FeNi3Pt (space group #2) by DFT-r2SCAN -> electric field gradient (EFG) Vzz at iron nuclei -0.99 ×10²¹ V/m²
Ti2CCl2/PbI2 monolayer contact by r²SCAN+rVV10 with HSE06 band edges (remark: this method failed a lab check: a barrier's change between two contacts, against spectra) -> barrier height ΦBp 1.84 eV
BaZn (space group #166) by r²SCAN+rVV10 -> barium 5p occupation number per atom 6.0, occupied Ba 5p band center relative to the Fermi level -14.47 eV, zinc 3d occupation number per atom 10, occupied Zn 3d band center relative to the Fermi level -7.42 eV
Sr3La3Zn2RuO12 (space group #8) by DFT-r2SCAN -> electric field gradient (EFG) Vzz at ruthenium nuclei 7.01 ×10²¹ V/m², EFG asymmetry parameter η at the Ru site 0.04, Ru quadrupolar coupling magnitude 78.0 MHz, highest pure quadrupole resonance frequency of ruthenium 23.4 MHz
BaTiGe2O7 (space group #5), CB electrons by r²SCAN + SOC (remark: The electrons are so heavy that they may hop rather than move in bands, which the calculation assumes) -> Seebeck coefficient at 900 K and a carrier concentration of 1e+18 cm⁻³ -814 μV/K, Seebeck coefficient at 900 K and a carrier concentration of 1e+19 cm⁻³ -615 μV/K, Seebeck coefficient at 900 K and a carrier concentration of 1e+20 cm⁻³ -416 μV/K, Seebeck coefficient at 900 K and a carrier concentration of 1e+21 cm⁻³ -213 μV/K
K2Se3 (space group #36) by HSE06 + SOC -> undoped electrical conductivity over relaxation time along the a axis at 900 K 0.0030 ×10¹⁸ per Ω m s, undoped electrical conductivity over relaxation time along the b axis at 900 K 0.00012 ×10¹⁸ per Ω m s, undoped electrical conductivity over relaxation time along the c axis at 900 K 0.0016 ×10¹⁸ per Ω m s
glassy In0.65Ge0.22Hf0.13O1.675 by r²SCAN+rVV10 (remark: a learned potential made the glass) -> high-frequency dielectric constant 4.09, zero-frequency dielectric constant 15.8
Cu5Sn (space group #65) by LDA (VWN) -> DOS within ~0.2 eV of EF 0.286 states/eV per atom
Zr5Ge4 (space group P41212), (001) surface, ending in half a plane of Zr over Zr and Ge by DFT-r2SCAN -> E_vac − EF 3.60 eV
Na4Cu(P3O9)2·4H2O (space group #2) by DFT-r2SCAN -> second-order elastic constant C44 18.7 GPa, second-order elastic constant C55 17.7 GPa, second-order elastic constant C66 20.2 GPa, second-order elastic constant C14 -6.0 GPa, second-order elastic constant C15 6.0 GPa, second-order elastic constant C16 -6.6 GPa
KB3N2H12 (space group Cmcm) by DFT-r2SCAN -> electric field gradient (EFG) Vzz at potassium nuclei -1.91 ×10²¹ V/m², EFG asymmetry parameter η at the K site 0.53, K quadrupolar coupling magnitude 2.79 MHz, highest pure quadrupole resonance frequency of potassium 1.46 MHz, electric field gradient (EFG) Vzz at nitrogen nuclei -2.98 ×10²¹ V/m², EFG asymmetry parameter η at the N site 0.77
spinel-type K2Hg(CN)4 by vdW-DF-cx -> compression modulus 16 GPa
rock-salt SrTe (space group Fm-3m), Sb on Te's site, in the growth that favours it most by r²SCAN+rVV10 with HSE06 band edges -> formation energy ΔEf with the Fermi level at the center of the bandgap 0.62 eV
SrO2 (space group #62) by DFT-r2SCAN (remark: elastically unstable) -> second-order elastic constant C11 106 GPa, second-order elastic constant C12 48.7 GPa, second-order elastic constant C13 52.4 GPa, second-order elastic constant C22 216 GPa, second-order elastic constant C23 26.9 GPa, second-order elastic constant C33 97.3 GPa
marcasite-type OsAs2 by DFT-r2SCAN -> upper limit of the phonon spectrum 322 cm-1, arithmetic mean of the phonon frequencies 201 cm-1, Debye temperature from the mean phonon frequency 385 K, largest phonon DOS gap 0 cm-1, zero-point energy (ZPE) 37.4 meV per atom, specific isochoric heat capacity cv at T = 298 K 0.202 kJ/(kg K)
YMoSbO7 (space group #148) by r²SCAN+rVV10 -> D_calc 4.72 g/cm^3, ΔE vs. competing phases 87 meV per atom, cohesive energy Ec 5.68 eV atom⁻¹
Ba6SrPt (space group #12) by DFT-r2SCAN -> computed electronic band gap Eg with SOC included 0.00 eV
hcp Ru (space group #194) by r²SCAN+D4 -> effective isotropic shear modulus μ 213 GPa, isotropic modulus of elasticity E 530 GPa, Poisson's ratio of a randomly oriented polycrystal 0.245, second-order elastic constant C11 622 GPa, second-order elastic constant C12 204 GPa, second-order elastic constant C13 191 GPa; vs measured: shear modulus 173 GPa (hcp), Young's modulus 414 GPa (hcp, 293 K, static), Poisson's ratio 0.251 (hcp), C11 576.3 GPa, C12 187.8 GPa (hcp, single crystal, 298 K, adiabatic), C13 168.2 GPa (hcp, single crystal, 298 K)
C9H9BrN2O4 (space group #2) by r²SCAN+rVV10 -> second-order elastic constant C44 4.8 GPa, second-order elastic constant C55 7.5 GPa, second-order elastic constant C66 3.5 GPa, second-order elastic constant C14 -2.1 GPa, second-order elastic constant C15 -3.3 GPa, second-order elastic constant C16 -3.7 GPa
Li3TaO4 (space group #31) by r²SCAN shifted to the HSE06 gap -> refractive index na at 589 nm 1.79, refractive index n along [010] at λ = 589 nm 1.80, refractive index along the c axis at 589 nm 1.80
FeCoGe4 (space group #65), (110) surface, outermost layer Ge, subsurface Co by DFT-r2SCAN -> E_vac − EF 4.31 eV
Ti2SnO6 (space group #162) by r²SCAN + SOC -> valence-band spin splitting Δv 0.00 meV, coefficient α of the SOC-induced valence-band spin splitting 0.00 eV Å, CB spin splitting 0.00 meV, coefficient α of the linear-in-k spin splitting in the conduction band 0.00 eV Å
La2ZnAl3 (space group R-3m), on the lattice of Sc2ZnAl3 by DFT-HSE06 -> lowest ω_opt(Γ) (< 0 if imaginary) 134.7 cm-1
Zr2NiSi2 (space group #127) by mBEEF -> volume per atom 15.9 Å3/atom